Calculated properties

LAK predicts that LiMgPtBi in F-43m has a formation energy of -0.39 eV per atom.
r2SCAN predicts that TiOsBe2 in Fm-3m has a formation energy of -0.29 eV per atom.
HSE06 gives LaAgGa2Al in I-4m2 a formation energy of -0.59 eV per atom.
PET-OMat-S+D3(BJ) (machine-learned potential) predicts that BiTe2Br4 in P-1 has a formation energy of -0.68 eV per atom.
r2SCAN predicts that LiScNb2Fe4P4 in Pmma has a formation energy of -0.75 eV per atom.
optB88-vdW gives Ag3CuS2 in I41/amd a formation energy of -0.08 eV per atom.
r2SCAN predicts that Ba6Pt2AuN in R3 has a formation energy of -0.66 eV per atom.
BEEF-vdW gives Ta2SiGe3 in Cm a formation energy of -0.17 eV per atom.
r2SCAN predicts that Sc2MoC3 in P-3m1 has a formation energy of -0.40 eV per atom.
PBEsol gives Ti2InB6 in R-3m a formation energy of -0.41 eV per atom.
r2SCAN gives NdNi2Sb2 in I4/mmm a formation energy of -0.64 eV per atom.
r2SCAN+rVV10 gives Ag2MgP2S6 in C2/c a formation energy of -0.57 eV per atom.
WC predicts that Rb2O (rubidium oxide) in P-3m1 (remark: doubtful: it includes the strain energy of another functional's geometry) has a formation energy of -0.96 eV per atom. In the lab, Rb2O (cubic, Fm-3m) shows a formation enthalpy of -337 kJ/mol, or -1.16 eV/atom (298 K).
r2SCAN predicts that BaSrYNbO6 in F-43m has a formation energy of -3.35 eV per atom.
r2SCAN+U gives RbV3F9 in P6/mmm a formation energy of -3.18 eV per atom.
r2SCAN+rVV10 gives RhNb9Se20 in P-1 a formation energy of -0.91 eV per atom.
HSE06 gives CsCl-type ruthenium monosilicide (remark: doubtful: it includes the strain energy of another functional's geometry) a formation energy of -0.84 eV per atom. Measurements on RuSi (phase not stated) find a formation enthalpy of -84.5 kJ/mol (298 K).
r2SCAN predicts that Au2Sn in I4/mmm has a formation energy of -0.04 eV per atom.
r2SCAN+U predicts that Bi25FeO39 in P1 has a formation energy of -1.38 eV per atom. Experimentally, Bi25FeO39 (I23) has a formation enthalpy of -7701 kJ/mol (298.15 K, solution calorimetry).
r2SCAN predicts that In2Ga2AsSb3 in Pmm2 has a formation energy of -0.24 eV per atom.
MACE-MPA-0 (machine-learned potential) predicts that UPd2Pb2 in I4/mmm (remark: doubtful: it relaxed to a cell whose proportions differ from the given one's by over 8%) has a formation energy of 0.01 eV per atom.
PBEsol gives CrB-type vanadium monoboride in Cmcm a formation energy of -0.91 eV per atom. As measured, it has a formation enthalpy of -138.49 kJ/mol (298 K).
WC gives MnCu3Te4 in P-43m a formation energy of -0.04 eV per atom.
rev-vdW-DF2 gives BiSF in Pnma a formation energy of -1.40 eV per atom.